Calculated properties

NbRb₂Br₄I₂ (space group I4/mmm) was studied in r2SCAN meta-GGA, where its density of states within about 0.2 eV of the Fermi level equals 1.048 states/eV per atom. Within DD-r²SCANH, In substituting for Zn in ZnO2 (space group Pa-3) (1 in 16) is found to have a calculated widest gap near the Fermi level of 4.213 eV, a calculated gap between filled and empty levels of 4.213 eV, a net spin moment of the cell of 1 μB and a largest spin moment on one atom of 0.456 μB. In the lab, ZnO2 (Pa-3) shows a band gap of 4.6 eV (nanostructure, optical absorption). Al₇Sr₂Si (space group P4̄m2) was studied in r2SCAN meta-GGA, where its field gradient Vzz (Sr) equals 1.19 ×10²¹ V/m², its field gradient's asymmetry (Sr) equals 0.74, its quadrupole coupling size (Sr) equals 8.76 MHz, its highest NQR line (Sr) equals 1.39 MHz, its field gradient Vzz (Si) equals -3.64 ×10²¹ V/m² and its field gradient's asymmetry (Si) equals 0.00. Within r2SCAN meta-GGA, Mo₃ZrMgO₁₂ (space group Pna2₁) is found to have an energy above hull of 0.0 meV/atom, a cohesive energy of 5.96 eV/atom and a density of 3.25 g/cm³. Hf2Ge (space group I4/mcm) (+1.6% biaxial strain in the (110) plane, other dimensions held) was studied in WC (remark: doubtful), where its density of states within about 0.2 eV of the Fermi level equals 0.427 states/eV per atom. SnPbCd₂Cs₄ (space group Amm2) was studied in r²SCAN shifted to the HSE06 gap with spin–orbit coupling, where its refractive index at long wavelengths equals 3.23, its electronic permittivity equals 10.5, its refractive index at 589 nm equals 3.47, its birefringence at long wavelengths equals 0.654, its birefringence at 589 nm equals 1.327 and its onset of direct absorption at 1 per μm equals 0.89 eV. Within r2SCAN meta-GGA, PtFrIO₆ (space group P312) is found to have a field gradient Vzz (Fr) of -42.0 ×10²¹ V/m², a field gradient's asymmetry (Fr) of 0.00, a field gradient Vzz (I) of 8.17 ×10²¹ V/m², a field gradient's asymmetry (I) of 0.00, a quadrupole coupling size (I) of 136 MHz and a highest NQR line (I) of 40.8 MHz. Within HSE06 hybrid DFT, a disordered solid solution of Ni₁.₅Mn₁.₅V₂O₈ (space group Cmce) is found to have a calculated band gap of 2.93 eV. Np₃TlNa₂Te₆ (space group C2/m) was studied in HSE06 hybrid DFT, where its calculated band gap equals 1.38 eV. Within r²SCAN+U+rVV10, VKCl₄ (space group I4₁/amd) is found to have a hole mass (in the ab plane) of 11 m_e and a hole mass (along c) of 12 m_e. Within r²SCAN+U, GaScNiO₄ (space group Imma) is found to have an energy above hull of 29 meV/atom and a density of 5.20 g/cm³. Within r2SCAN meta-GGA, CoRuY₄ (space group I422) is found to have a density of states within about 0.2 eV of the Fermi level of 1.047 states/eV per atom. Within r²SCAN+rVV10, Fr5Pt3N3 (space group P-62m) is found to have a field gradient Vzz (N) of -3.44 ×10²¹ V/m², a field gradient's asymmetry (N) of 0.46, a quadrupole coupling size (N) of 1.70 MHz and a highest NQR line (N) of 1.47 MHz. Within r²SCAN with HSE06 band edges, Al incorporated on the Mg sublattice (AlMg) in Mg₅SeS₄ (space group I4/mmm) (Wyckoff 4e, fractional coordinates (0, 0, 0.2), defect formation energy minimized over allowed chemical potentials) (remark: further charges may be stable) is found to have a formation energy with Fermi level at valence band top (charge +1) of -1.72 eV and a formation energy with Fermi level at valence band top (charge -1) of 5.01 eV. C₅H₉N₂O₈Tm (space group C222₁) was studied in r²SCAN+rVV10, where its bulk over shear modulus equals 3.10, its longitudinal sound speed equals 5.16 km/s, its transverse sound speed equals 2.45 km/s, its mean sound speed equals 2.76 km/s, its Debye temperature equals 382 K and its minimum lattice thermal conductivity equals 1.2 W/(m K). S incorporated on the N sublattice (SN) (site 1 of 3) in SnZn₂GeN₄ (space group Pmn2₁) (1 out of 16) was studied in r²SCAN+D3(BJ)-ATM, where its calculated widest gap near the Fermi level equals 0.879 eV and its calculated gap between filled and empty levels equals 0.000 eV. cubic BP was studied in PBEsol, with the gap widened to HSE06's, where its electronic permittivity with the gap widened to HSE06's equals 8.3 and its static permittivity with the gap widened to HSE06's equals 8.4. Within r²SCAN+rVV10, C3H8O6P2Zn (space group P21/c) is found to have a formation energy of -1.10 eV/atom. TlLi₅O₄ (space group P4₂/nmc) was studied in r2SCAN meta-GGA, where its nearest neighbours (Li–O) equals 1.84 Å and its nearest neighbours (Tl–O) equals 2.09 Å. Within r2SCAN meta-GGA, PaBa₂KO₅ (space group Immm) is found to have a calculated band gap of 3.29 eV. Rh₄Ti (space group I4/mmm) was studied in MS-B86bl, where its formation energy equals -0.28 eV/atom. Within r²SCAN+U, CoMn3(PO4)4 (space group Pm) is found to have an elastic constant (C44) of 21.1 GPa, an elastic constant (C55) of 56.3 GPa, an elastic constant (C66) of 24.3 GPa, an elastic constant (C15) of 1.7 GPa, an elastic constant (C25) of 5.5 GPa and an elastic constant (C35) of -2.2 GPa. ZnP₄O₁₁ (space group P1̄) was studied in r²SCAN shifted to the HSE06 gap, where its refractive index at long wavelengths equals 1.59, its electronic permittivity equals 2.53, its refractive index at 589 nm equals 1.60, its birefringence at long wavelengths equals 0.016, its birefringence at 589 nm equals 0.017 and its Abbe number equals 81. Within r2SCAN meta-GGA, Sc₆CN₂ (space group C2/m) is found to have an interband ε2 (3 eV) of 5.9 and an interband ε2 (5 eV) of 7.6. Within HISS, Cd3Hg2SSe4 (space group R3m) is found to have a calculated smallest direct gap of 0.930 eV and a hole mass (harmonic mean over directions) of 0.221 m_e. Within r2SCAN meta-GGA, NiCu15 (space group P-6m2) is found to have a volume of 11.4 Å³/atom. Within r²SCAN with spin–orbit coupling, BaP2S6 (space group C2/c) is found to have a valence spin splitting of 0.00 meV, a valence spin splitting coefficient α of 0.00 eV Å, a conduction spin splitting of 0.00 meV and a conduction spin splitting coefficient α of 0.00 eV Å. Within r2SCAN meta-GGA, Sc₂ZnO (space group R3m) (in the MgSc₂O lattice) is found to have a density of states within about 0.2 eV of the Fermi level of 0.807 states/eV per atom and a mean Fermi velocity of 2.543 10⁵ m/s. Mg3Hf4Zr2 (space group P-1) was studied in r2SCAN meta-GGA, where its lowest optical phonon at the zone centre (negative if imaginary) equals 80.91 cm⁻¹. a film of cubic ZnS(110) on tetragonal MnF₂(100) was studied in r²SCAN+rVV10, where its work of separation equals 0.412 J/m², its shortest distance across equals 2.06 Å and its interface dipole equals -0.176 eV. FeTe (space group Cmme) was studied in r²SCAN+rVV10, where its electrons per atom (filled shells, Fe 3d) equals 6.6, its band centre from the valence band top (filled shells, Fe 3d) equals -3.13 eV, its electrons per atom (filled shells, Te 5s) equals 1.9, its band centre from the valence band top (filled shells, Te 5s) equals -11.75 eV, its electrons per atom (filled shells, Te 5p) equals 4.5 and its band centre from the valence band top (filled shells, Te 5p) equals -3.31 eV. Within DFT (PBEsol), AlNaS₂ (space group R3̄m) is found to have a lowest optical phonon at the zone centre (negative if imaginary) of 142.3 cm⁻¹, a mean electronic relative permittivity of 5.328, a mean lattice thermal conductivity at 300 K of 6.091 W/(m K), a lattice thermal conductivity across the c axis at 300 K of 7.575 W/(m K), a lattice thermal conductivity along the c axis at 300 K of 3.123 W/(m K) and a mean lattice thermal conductivity at 300 K with a single isotope of each element of 6.118 W/(m K).